Calculated properties

Q: What does r²SCAN+rVV10 give for Ba1 Ge3 O9 Sn1 (P-6c2)?
A: The calculated VBM–CBM gap is 3.7 eV.

Task: estimate the AM05 result for cubic boron arsenide (F-43m) (+2.4% biaxial strain in the (110) plane).
Answer: calculated VBM–CBM gap 0.9 eV
Experiment gives unstrained BAs (zincblende, F-43m) a band gap of 1.83 eV (single crystal, UV-Vis transmission).

Task: estimate the hybrid DFT (HSE06) result for PbHgF6 (R-3).
Answer: calculated VBM–CBM gap 3.1 eV

Q: What does PBE0@PBE give for a sheet of Hf3ZrSe8 (+2.25% biaxial strain in its plane)?
A: The calculated VBM–CBM gap is 2.4 eV.